With hybrid DFT (HSE06), we obtain for 18H-CSi a calculated band gap of 2.89 eV. Measurements on CSi (4H, P63mc) find a band gap of 3.25 eV (298 K).
With DFT (r2SCAN), we obtain for Ge3Ti5 in I4/mcm, tetragonal a volume of 16.1 Å³/atom. Experimentally, Ge3Ti5 (P63/mcm) has a volume of 16.06 Å³/atom (diffraction).
With hybrid DFT (HSE06), we obtain for Na3Cd2SbO6 in C2/m a calculated least direct gap of 3.28 eV, a calculated band gap with spin-orbit coupling of 3.15 eV and a calculated least direct gap with spin-orbit coupling of 3.28 eV.
With DFT (r2SCAN), we obtain for Ba3Ga4Pd2 in P-6m2, hexagonal an electrons per atom (filled shells, Ba 5p) of 6.0, a band centre from the Fermi level (filled shells, Ba 5p) of -13.70 eV, an electrons per atom (filled shells, Pd 4d) of 9.5, a band centre from the Fermi level (filled shells, Pd 4d) of -2.94 eV, an electrons per atom (filled shells, Ga 4s) of 1.3 and a band centre from the Fermi level (filled shells, Ga 4s) of -6.16 eV.